First-principles data

Zr3PbO8 in C222 by HSE06 hybrid DFT → atomic volume 15 Å^3/atom
Ba3AgBi4O12 in Im-3 by r2SCAN meta-GGA → atomic volume 16 Å^3/atom
Li2GeSe3 in P21/c by r²SCAN+rVV10 → atomic volume 23 Å^3/atom
Zr4TaC4 in I4/m by r2SCAN meta-GGA → atomic volume 14 Å^3/atom
CsLiBeBr4 in P21/m by r²SCAN+rVV10 → atomic volume 28 Å^3/atom
AuO(OH) in P-1 by r2SCAN meta-GGA → atomic volume 12 Å^3/atom
Y3Cu3Ga in C2/m by r2SCAN meta-GGA → atomic volume 21 Å^3/atom
C30H28Co2N6O10 in P-1 by r²SCAN+rVV10 → atomic volume 9 Å^3/atom
Li2PuAlH8 in P-1 by r2SCAN meta-GGA → atomic volume 9 Å^3/atom
FeAl12 in Im-3 by r2SCAN meta-GGA → atomic volume 16 Å^3/atom
C2HgN2S2 in P21/c by rVV10 → atomic volume 19 Å^3/atom [experiment: C2HgN2S2 (C2/m): volume 20.12 Å³/atom (diffraction)]
AlP in P42/mnm by GFN1-xTB (tight binding) → atomic volume 23 Å^3/atom
BaCaMn4P4 in Pm by PET-OMat-S (machine-learned potential) → atomic volume 18 Å^3/atom
Hg4Zn2S3Se3 in P3m1, ε_biax = -1.5% in the (0001) plane by PET-OMAD-S (machine-learned potential) → atomic volume 24 Å^3/atom
AuRh3 in P-6m2 by PET-OMat-S (machine-learned potential) → atomic volume 15 Å^3/atom
Cs2GeCl5Br in I4mm, +3% uniaxial deformation along [001] by HSE06 hybrid DFT → atomic volume 33 Å^3/atom